According to Boltzmann equation in r²SCAN, Al₃Ge₃INa₄O₁₂ sodalite (temperature: 300) has a mean lattice thermal conductivity in r2SCAN at 300 K of 2.55 W/(m K), a lattice thermal conductivity in its worst direction at 300 K by the Boltzmann equation in r2SCAN of 2.55 W/(m K), a ratio of the best direction's lattice thermal conductivity to the worst's at 300 K by the Boltzmann equation in r2SCAN of 1.00, a mean width of the phonons, as a share of their frequency, at 300 K by the Boltzmann equation in r2SCAN of 2.6 % and a share of the lattice thermal conductivity that is tunnelling between modes at 300 K by the Boltzmann equation in r2SCAN of 18 %. At the r²SCAN+rVV10 level, BaCuTe₃Y in Cmcm shows a static dielectric constant of 15.5. According to MACE-MPA-0 (machine-learned potential), fluorite-type silicon(IV) oxide has a formation energy of -1.82 eV per atom. In experiments on SiO2 (quartz, P3121), the formation enthalpy is -217.5 kcal/mol (298 K). At the revPBE level, CrB-type nickel monoboride (under 12 GPa pressure) shows a density of states within about 0.2 eV of the Fermi level of 0.271 states/eV per atom and a mean Fermi velocity of 4.917 10⁵ m/s. According to r²SCAN+rVV10, CuF₆FeRb in P1 has a calculated band gap of 1.22 eV. At the r²SCAN+rVV10 level, VO2F in P21 shows a density of 3.40 g/cm³, an energy above competing phases of 13 meV/atom and a cohesive energy of 5.54 eV/atom. At the DFT-PBEsol level, half-Heusler MgPdSb shows an elastic constant C44 of 35.99 GPa, a Poisson's ratio (Hill average) of 0.339, a longitudinal speed of sound in a polycrystal of 4.456 km/s, a transverse speed of sound in a polycrystal of 2.198 km/s and an elastic Debye temperature of 268.4 K. Experimentally, it has a Debye temperature of 282 K (polycrystal, calorimetric, low-temperature heat capacity). According to Boltzmann equation in PET-MAD (on a structure that the potential relaxed and DFT didn't), zinc(II) fluoride (ZnF₂) in I4₁/amd (temperature: 300) has a mean lattice thermal conductivity at 300 K by the Boltzmann equation in a learned potential of 5.00 W/(m K), a lattice thermal conductivity in its best direction at 300 K by the Boltzmann equation in a learned potential of 5.70 W/(m K), a lattice thermal conductivity in its worst direction at 300 K by the Boltzmann equation in a learned potential of 3.70 W/(m K), a ratio of the best direction's lattice thermal conductivity to the worst's at 300 K by the Boltzmann equation in a learned potential of 1.56, a mean lattice thermal conductivity with one isotope of each element at 300 K by the Boltzmann equation in a learned potential of 5.10 W/(m K) and a mean width of the phonons, as a share of their frequency, at 300 K by the Boltzmann equation in a learned potential of 5.0 %. According to VASP (PBEsol with hybrid band edges), Ga-doped 4H-SiC (10^19.4 cm⁻³) grown at 1525 °C with an anion share of 1 has a log10 of the holes per cm³ of 15.29 and a supersaturation of 0.771 eV. At the PBE+D3(BJ) level, GeHfTe₄ in Cmc2₁ shows a calculated band gap of 0.17 eV. Experiment gives it an optical gap of 0.6 eV (assuming an indirect gap, at room temperature, from a Tauc plot of absorption). According to PBE+D3, face-centered cubic aluminium has a volume of 16.1 Å³ per atom. In experiments on it, the volume is 16.41 Å³/atom (diffraction). At the r²SCAN+rVV10 level, Br₂Ca₃H₄ in I4/mmm shows a density of 3.05 g/cm³, an energy above competing phases of 9 meV/atom and a cohesive energy of 3.36 eV/atom.